Computed values

Q: What does DFT-r2SCAN give for Zn₃Ta₄ (space group P6/mmm, hexagonal)?
A: The bulk elastic modulus is 188 GPa.

Experimentally, GeO (phase not stated) has a formation enthalpy of -261.9 kJ/mol, or -1.357 eV/atom (298 K).
Task: estimate the DFT-HSE06 result for GeO (space group P4/nmm).
Answer: formation energy -0.99 eV per atom

Task: estimate the DFT-PBE result for NaKO (space group C2/c, monoclinic).
Answer: formation energy -1.07 eV per atom

Task: estimate the r²SCAN+U result for double perovskite Ba2FeMoO6 (space group Fm-3m).
Answer: crystal density 6.44 g/cm^3 and energy above the convex hull of competing phases -10 meV atom⁻¹

Q: What does optB86b-vdW give for NbTaS (space group P4/nmm, tetragonal)?
A: The crystal density is 10.08 g/cm^3, the energy above the convex hull of competing phases is 6 meV atom⁻¹ and the electronic density of states at the Fermi level N(E_F) is 0.60 per eV per atom.

Q: What does r²SCAN+rVV10 give for TiAs2S5 (space group C2)?
A: The E_exfol is 21.1 meV Å⁻².

Task: estimate the r²SCAN+U result for CoLi₃F₅ (space group P3, trigonal).
Answer: formation energy -2.88 eV per atom

Q: What does DFT-PBEsol give for B1 lutetium monosulfide?
A: The maximum-to-minimum directional resistivity ratio is 1.00, the electron-phonon resistivity at 300 K along the direction of highest conductivity is 19.58 μΩ·cm, the electrical resistivity of a square nanowire 8 nm wide at 300 K is 26.9 μΩ·cm, the electron momentum relaxation time at 300 K (Drude model) is 4.5 fs, the PBEsol plasma energy is 7.43 eV and the electron-phonon resistivity at 77 K in the Ziman approximation is 3.91 μΩ·cm.

Q: What does DFT-r2SCAN give for Pt₅Mn₃Mg₂ (space group P4/m, tetragonal)?
A: The total magnetic moment per atom is 0.00 Bohr magnetons per atom.

When VSb2O5 (C2/c) is measured, the volume is 14.76 Å³/atom (diffraction).
Task: estimate the r²SCAN+U result for stibivanite (VSb₂O₅) (space group C2/c, monoclinic).
Answer: V/N 15.3 Å³/atom

Task: estimate the DFT-PBE result for PdBa (space group Pm3̄m, cubic).
Answer: crystal density 6.84 g/cm^3, energy above the convex hull of competing phases 72 meV atom⁻¹, atomization energy per atom 3.29 eV per atom and electronic density of states at the Fermi level N(E_F) 0.06 per eV per atom

Task: estimate the r²SCAN+rVV10 result for Pb₄CaTe₅ (space group R3̄m, rhombohedral).
Answer: crystal density 7.36 g/cm^3

Experimentally, MgBr2 (P-3m1) has a formation enthalpy of -519 kJ/mol (298 K).
Q: What does optB86b-vdW give for MgBr2 (space group P-3m1)?
A: The formation energy is -1.55 eV per atom.

When Sc (P63/mmc) is measured, the resistivity is 56.2 μΩ cm (α, 298 K).
Q: What does DFT-r2SCAN give for hcp scandium (space group P6₃/mmc, hexagonal)?
A: The intrinsic resistivity at 300 K is 57.1 μΩ·cm.

Q: What does DFT-PBE give for tantalum arsenide (space group I4₁md, tetragonal)?
A: The total magnetic moment per atom is 0.00 Bohr magnetons per atom.

Q: What does HSEsol give for HgCsSb (space group P6̄m2, hexagonal)?
A: The crystal density is 6.44 g/cm^3.